First-principles data

According to PBE0, cotunnite (PbCl2) in Pnma (on the r2SCAN+rVV10 structure) has a calculated smallest direct band-gap energy E_g,dir of 5.66 eV. In experiments on it, the band gap is 4.86 eV (probably a direct gap, at an unstated temperature, from optical spectra, on microcrystals embedded in NaCl).
At the r2SCAN+U level, the (110) surface of α-MnMoO4 in C2/m shows a surface ionization potential (IP) of 5.93 eV.
At the DFT-r2SCAN level, tetragonal GaPd2BaSb in P4/nmm shows a gallium 4p occupation number per atom of 2.1, a mean energy of the filled gallium 4p states measured from the Fermi level of -2.69 eV, an antimony 5s occupation number per atom of 1.7, a mean energy of the filled antimony 5s states measured from the Fermi level of -9.48 eV, an antimony 5p occupation number per atom of 3.8 and a mean energy of the filled antimony 5p states measured from the Fermi level of -2.88 eV.
According to r2SCAN+U+rVV10, monoclinic Fe2TlNaCl8 in C2/m has an unsigned on-site spin magnetic moment (Fe, w/ SOC) of 3.89 μB and an unsigned on-site spin magnetic moment (Cl, w/ SOC) of 0.14 μB.
At the DFT-r2SCAN level, tetragonal V4ScTm3Ge4 in P4mm shows a formation energy from the elements of -0.70 eV per atom.
According to r2SCAN+U, monoclinic V2ScO6 in Cm has a vibrational contribution to the free energy at 50 K of 74 meV per atom, a vibrational contribution to the free energy at 100 K of 73 meV per atom, a vibrational contribution to the free energy at 200 K of 64 meV per atom, a vibrational contribution to the free energy at 298 K of 49 meV per atom, a vibrational contribution to the free energy at 600 K of -33 meV per atom and a vibrational contribution to the free energy at 1000 K of -195 meV per atom.
According to r2SCAN with spin–orbit coupling, mobile holes (h⁺) in trigonal PbBAsO5 in P3_1 has a max. power factor/τ (T = 300 K) of 10 ×10¹⁰ W/(m K² s), a max. power factor/τ (T = 600 K) of 15 ×10¹⁰ W/(m K² s) and a max. power factor/τ (T = 900 K) of 19 ×10¹⁰ W/(m K² s).
According to r2SCAN+rVV10, KYMgBr6 in P-31c has a density-of-states mass of conduction electrons of 2.9 m0, an effective density of states for electrons at room temperature of 1.2e+20 per cm³, a gap to the next-higher conduction band of 0.00 eV, an effective mass of a hole (m*_h) of 4.4 m0, a m*_DOS,h of 9.4 m0 and a N_V (300 K) of 7.3e+20 per cm³.